Simulation summary

r²SCAN run on SrMgAu2Zn2 (space group P-3m1, No. 164) finished: frequency of the lowest Γ-point optical mode (negative values denote imaginary frequencies) = 52.68 cm^-1
TPSS run on KGa3 (space group F222, No. 22), neutral V(K) (16-fold site), 24-atom host supercell, K-rich regime (remark: doubtful: it includes the strain energy of another functional's geometry) finished: E_f = 0.74 eV
r2SCAN shifted to the HSE06 gap run on AgCu(SeO4)2 (space group P-1, No. 2) finished: calculated absorption onset energy minus bandgap = 0.16 eV, lowest photon energy with direct absorption coefficient α_dir ≥ 10 μm⁻¹ = 2.16 eV, linear absorption coefficient (direct transitions, 589 nm) = 3.2 per μm, theoretical maximum power conversion efficiency of a 0.5 μm thick solar cell from direct absorption = 19.2 %
HSE06 with spin-orbit coupling run on ZrGeTe4 (space group Cmc21), on the r2SCAN+rVV10 structure finished: calculated band gap = 0.63 eV; vs measured: band gap = 0.5 eV (photoresponse onset)
r²SCAN run on Co2Ni3Cu (space group P4/mmm, No. 123) finished: width of the hyperbolic region = 0.00 eV, average interband ε₂ between 800 and 2500 nm = 39
r²SCAN run on Mo2RhIr5 (space group Amm2, No. 38) finished: nearest-neighbour Ir–Ir distance = 2.70 Å, distance between the nearest molybdenum and iridium atoms = 2.70 Å, distance between the nearest molybdenum and rhodium atoms = 2.70 Å, distance between the nearest rhodium and iridium atoms = 2.70 Å
HSE run on Pb2HfTiO6 (space group R3m) (remark: without LO-TO splitting) finished: highest-frequency Γ mode without LO–TO splitting = 821 cm^-1
r2SCAN+U run on Na2Mn(AsO4)(CO3) (space group P21/m) finished: Curie–Weiss temperature = 27 K
r²SCAN run on NdNi2As2 (space group I4/mmm, No. 139), (0 0 1)-oriented surface, top layer a half layer of Nd, then As finished: workfunction = 2.42 eV
r²SCAN run on BaCd2O3 (space group Imm2, No. 44), (0 3 1)-oriented surface finished: surface energy per unit area = 0.78 J/m^2
r²SCAN run on Ce4Pa3UN8 (space group R-3m, No. 166) finished: n(Pa 5f) per atom summed over filled states = 1.5, DOS-weighted average of E − EF over occupied Pa 5f states = -2.25 eV, n(U 6d) per atom summed over filled states = 1.9, DOS-weighted average of E − EF over occupied U 6d states = -3.76 eV, n(U 5f) per atom summed over filled states = 2.6, DOS-weighted average of E − EF over occupied U 5f states = -1.70 eV
r²SCAN run on Sr13Pt2 (space group P-1) finished: elastic constant C24 = -0.9 GPa, elastic constant C25 = -1.4 GPa, elastic constant C26 = -2.9 GPa, elastic constant C34 = -0.2 GPa, elastic constant C35 = 2.2 GPa, elastic constant C36 = 1.1 GPa